formula	symmetry	system	theory	remark	result	experiment
film of a-Al0.5Ge0.5O1.27N0.32 on GaN	-	-	dielectric-dependent PBE0	a learned potential made the glass	theoretical band-gap energy of the gate insulator 5.497 eV	-
Ag2FeSnSe4 (silver iron tin selenide)	Pmn21	-	r2SCAN+rVV10	-	net spin moment 0.00 Bohr magnetons per atom	-
Fe9O14 (iron oxide)	P-1	double counting: following, bands: pbesol, kelvin: 600	PBEsol+DMFT at 600 K, paramagnetic	-	paramagnetic DFT+DMFT gap 1.1 eV; largest long-lived local moment of the paramagnet along a single axis from dynamical mean-field theory 4.70 μB; largest single-axis instantaneous local moment from dynamical mean-field theory 4.73 μB	-
HfRuTe (hafnium ruthenium telluride)	F-43m	(110) surface plane	r2SCAN+rVV10	-	specific surface energy 1.69 J/m²	-
ordered Ga0.5Al0.5P	P21/m	-	HSE06	-	V/N 20.8 A^3/atom	-
Ca2Pd2P (calcium palladium phosphide)	Immm	-	r2SCAN	-	EFG V_zz (Ca) 2.45 ×10²¹ V/m²; EFG asymmetry parameter η at the Ca site 0.38; absolute value of eQV_zz/h at the calcium nucleus 2.41 MHz; frequency of the uppermost Ca NQR line 0.510 MHz; EFG V_zz (P) -2.89 ×10²¹ V/m²; EFG asymmetry parameter η at the P site 0.70	-
SrSn3S4 (strontium tin sulfide)	Pm	-	r2SCAN+rVV10	-	calculated density 4.77 g/cm^3; energy above the convex hull of competing phases 32 meV/atom; cohesive energy of the solid 4.07 eV atom⁻¹	-
CsYSe4	P4/nbm	at 600 K	r2SCAN+rVV10	-	phonon thermal conductivity (κ_ph) 0.86 W m-1 K-1; isotopically pure lattice thermal conductivity 0.87 W m-1 K-1; phonon thermal conductivity κ_ph in grains of size 100 nm 0.72 W m-1 K-1; thermal diffusivity due to phonons 0.61 mm²/s; volumetric heat capacity at constant volume 1.41 MJ/(m³ K); mode-heat-capacity-weighted average anharmonic linewidth as a percentage of frequency 5.8	-
CaRu2Ge2 (calcium ruthenium germanide)	I4/mmm	-	r2SCAN	-	Ca RMS displacement per axis at 0 K 0.054 Å; Ru RMS displacement per axis at 0 K 0.034 Å; Ge RMS displacement per axis at 0 K 0.038 Å	-
MgGaBr3	Pnma	-	r2SCAN+rVV10	-	V/N 27.3 A^3/atom	-
MgNi2O4 (magnesium nickel oxide)	P-1	-	r2SCAN+U	-	electron DOS mass m_de 6.1 m₀; effective density of states in the conduction band at 300 K 3.8e+20 per cm³; E(next same-spin CB) − E(lowest CB) 0.33 eV; hole effective mass 2.8 m₀; m*_DOS,h 3.2 m₀; 300 K effective density of valence-band states N_V 1.5e+20 per cm³	-
Cu2O2F	I4/mmm	-	r2SCAN	-	3d-projected electron count per Cu site in the occupied bands 9.0; centre of gravity of the occupied Cu 3d states with respect to the Fermi energy -2.99 eV; 2p-projected electron count per O site in the occupied bands 5.1; centre of gravity of the occupied O 2p states with respect to the Fermi energy -3.87 eV; 2p-projected electron count per F site in the occupied bands 5.7; centre of gravity of the occupied F 2p states with respect to the Fermi energy -3.71 eV	-
LaTaO4 (lanthanum tantalum oxide)	I41/amd	-	r2SCAN	-	V/N 16.6 A^3/atom	LaTaO4 (Cmc21): volume = 13.72 Å³/atom (diffraction)
NiRhF6 (nickel rhodium fluoride)	R-3	-	PBEsol	-	V/N 11.7 A^3/atom	-
Cu2VO5H	P212121	-	r2SCAN	-	electron DOS mass m_de 11 m₀; effective density of states in the conduction band at 300 K 9.1e+20 per cm³; E(next same-spin CB) − E(lowest CB) 0.00 eV; hole effective mass 23 m₀; m*_DOS,h 10 m₀; 300 K effective density of valence-band states N_V 7.9e+20 per cm³	-
Ca2La3YTe6 (calcium lanthanum yttrium telluride)	C2/m	-	r2SCAN+rVV10	-	⟨q_Bader⟩(Ca) 1.42 e; ⟨q_Bader⟩(La) 1.49 e; ⟨q_Bader⟩(Y) 1.71 e; ⟨q_Bader⟩(Te) -1.51 e	-
V4GaC2 (vanadium gallium carbide)	Cmcm	-	r2SCAN	-	calculated density 6.31 g/cm^3; energy above the convex hull of competing phases 51 meV/atom; cohesive energy of the solid 5.78 eV atom⁻¹; total DOS at the Fermi energy 0.55 per eV per atom	-
C12H15ClN2OS	P-1	-	r2SCAN+rVV10	-	bandgap pressure coefficient α_P -109 meV/GPa; theoretical band gap volume deformation potential 1.21 eV; theoretical dE_g^dir/d ln V 1.28 eV; inverse volume compressibility 11.1 GPa	-
Fe-Co-Pd compound Fe10CoPd	C2/m	uniaxial strain ε = +2% along [010]	PBEsol	-	net spin moment 2.27 Bohr magnetons per atom	-
Ti-Ta-Al compound Ti2TaAl3	P-3m1	-	LDA+SOC	-	DOS within ~0.2 eV of E_F 0.681 states/eV per atom	-
Sr-Pd-In compound SrPd3In2	P6/mmm	-	r2SCAN	-	absolute value of eQV_zz/h at the palladium nucleus 90.5 MHz; frequency of the uppermost Pd NQR line 26.5 MHz; EFG V_zz (In) -13.0 ×10²¹ V/m²; EFG asymmetry parameter η at the In site 0.00; absolute value of eQV_zz/h at the indium nucleus 243 MHz; frequency of the uppermost In NQR line 40.5 MHz	-
La2Ni4ZnSi3 (lanthanum nickel zinc silicide)	P-4m2	-	r2SCAN	-	formation energy from the elements -0.68 eV atom⁻¹	-
Y5Ge3 (yttrium germanide)	Fmmm	neutral hydrogen at an interstitial site, 32 atoms per supercell	r2SCAN+SOC	-	DOS within ~0.4 eV of E_F 0.836 states/eV per atom	-
Mg2SeTe	Cm	P3m1 order	HSE06	-	theoretical energy gap 2.64 eV	-